{"compound": "Ga3Al2As5", "space_group": "I-4m2", "system": "(001) in-plane biaxial strain of +2%", "method": "r2SCAN meta-GGA", "calculated band gap [eV]": 1.15, "expt.": "Al0.40Ga0.60As (alloy, F-43m): band gap 1.92 eV (film, 296 K, band-edge photoluminescence peak energy, composition by AES)"}
{"compound": "RbTlCaBr4", "space_group": "I4mm", "method": "r²SCAN+rVV10", "formation energy [eV/atom]": -1.79}
{"compound": "AlB3Sb4", "space_group": "R3m", "method": "SCAN", "remark": "doubtful: it includes the strain energy of another functional's geometry", "formation energy [eV/atom]": 0.38}
{"compound": "KH7C3O3", "space_group": "C2/m", "method": "r²SCAN+rVV10", "elastic constant (C44) [GPa]": 0.7, "elastic constant (C55) [GPa]": 12.1, "elastic constant (C66) [GPa]": 29.3, "elastic constant (C15) [GPa]": 0.6, "elastic constant (C25) [GPa]": -1.1, "elastic constant (C35) [GPa]": 1.3}
{"compound": "Cs2MgPu2Se6", "space_group": "C2/m", "method": "r²SCAN+rVV10 shifted to the HSE06 gap", "calculated onset above band gap [eV]": 0.19, "onset of direct absorption at 10 per μm [eV]": 1.61, "direct absorption at 589 nm [per μm]": 8.0, "efficiency of an ideal solar cell 0.5 μm thick by direct absorption [%]": 27.7}
{"compound": "SrCu2PbSb2", "space_group": "P-3m1", "method": "r2SCAN meta-GGA", "bulk modulus [GPa]": 56}
{"compound": "ZrSSe on WSe2", "method": "r²SCAN+rVV10", "binding energy [meV/Å²]": 15.67, "spacing [Å]": 3.447, "interface dipole [eV]": 0.117}
{"compound": "BaSr3O4", "space_group": "Pm-3m", "method": "r²SCAN with spin–orbit coupling", "conduction spin splitting coefficient α [eV Å]": 0.00}
{"compound": "Ba2Cd2P3", "space_group": "C2/m", "method": "r²SCAN+rVV10 shifted to the HSE06 gap", "calculated onset above band gap [eV]": 0.50, "onset of direct absorption at 10 per μm [eV]": 1.97, "direct absorption at 589 nm [per μm]": 11, "efficiency of an ideal solar cell 0.5 μm thick by direct absorption [%]": 20.6}
{"compound": "Ba2CoNbO6", "space_group": "I4/mmm", "method": "r²SCAN+U", "remark": "without LO-TO splitting", "highest zone-center phonon frequency [cm-1]": 768}
{"compound": "wolframite-type nickel(II) molybdate", "system": "two-up, one-down spin sequence", "method": "TASK", "largest spin moment on one atom [μB]": 1.624, "expt.": "NiMoO4 (C2/m): ordered moment 1.62 μB (for Ni, 1.5 K, neutron powder diffraction)"}
{"compound": "Zr3HfO8", "space_group": "Pmm2", "method": "DFT (PBEsol)", "lowest optical phonon at the zone centre (negative if imaginary) [cm⁻¹]": 86.23, "mean electronic relative permittivity": 5.480, "long-wavelength refractive index (mean over directions)": 2.341}
{"compound": "Fr2(NO2)(NO3)", "space_group": "Ima2", "method": "r2SCAN meta-GGA", "energy above hull [meV/atom]": 9, "density [g/cm³]": 5.02, "formation energy with spin-orbit coupling [eV/atom]": -0.989}
{"compound": "ScHf5Rh6", "space_group": "Cmmm", "method": "r2SCAN meta-GGA", "width of hyperbolic range [eV]": 0.00, "mean interband ε2 from 800 to 2500 nm": 14}
{"compound": "CaPt2AuO6", "space_group": "Cmmm", "method": "r2SCAN meta-GGA", "elastic constant (C44) [GPa]": 32.6, "elastic constant (C55) [GPa]": 43.4, "elastic constant (C66) [GPa]": 79.0}
{"compound": "Ba2CaScSb2", "space_group": "P-4m2", "method": "r2SCAN meta-GGA", "calculated band gap [eV]": 0.00}
{"compound": "AgCuHgSnTe4", "space_group": "I-4", "system": "negative charge carriers (e⁻)", "method": "r²SCAN with spin–orbit coupling", "remark": "The undoped crystal's own electrons and holes change the coefficient by 10 μV/K or more up to 10¹⁹ per cm³ at 300 K, up to 10²⁰ at 600 K and up to 10²⁰ at 900 K, and the second set's often at heavier doping and lower temperature too. Those values hang on the overlap, and on giving electrons and holes the same relaxation time. r2SCAN can close a real gap. HSE06 gives these bands a gap of 0.11 eV", "Seebeck coefficient at 900 K (doping 1e+18 per cm³) [μV/K]": -33, "Seebeck coefficient at 900 K (doping 1e+19 per cm³) [μV/K]": -38, "Seebeck coefficient at 900 K (doping 1e+20 per cm³) [μV/K]": -74, "Seebeck coefficient at 900 K (doping 1e+21 per cm³) [μV/K]": -46}
{"compound": "Zr3Si5", "space_group": "P-62m", "method": "MACE-MPA-0 (machine-learned potential)", "lowest optical phonon at the zone centre (negative if imaginary) [cm⁻¹]": 112.7}
{"compound": "La2MnRh3Sn4", "space_group": "P-4m2", "method": "r2SCAN meta-GGA", "sizes of spin moments (with spin-orbit coupling, Mn) [μB]": 3.99}
{"compound": "Ba2MoWO8", "space_group": "P2/c", "system": "superlattice with a 2 + 2 repeat", "method": "DFT (PBEsol)", "remark": "doubtful", "hole mass (harmonic mean over directions) [m_e]": 3.041}
{"compound": "HfNbSn2S8", "space_group": "Pm", "method": "rVV10", "formation energy [eV/atom]": -0.92}
{"compound": "K3Tb2YO6", "space_group": "C2/m", "method": "HSE06 hybrid DFT", "remark": "4f levels left out", "calculated least direct gap [eV]": 5.62}
{"compound": "Sm2Te", "space_group": "R-3m", "method": "HSE06 hybrid DFT", "remark": "4f moments left out", "largest atomic moment [μB]": 0.12, "magnetisation [T]": 0.02}
{"compound": "Zr3Nb3N4", "space_group": "R32", "method": "r2SCAN meta-GGA", "volume [Å³/atom]": 13.4}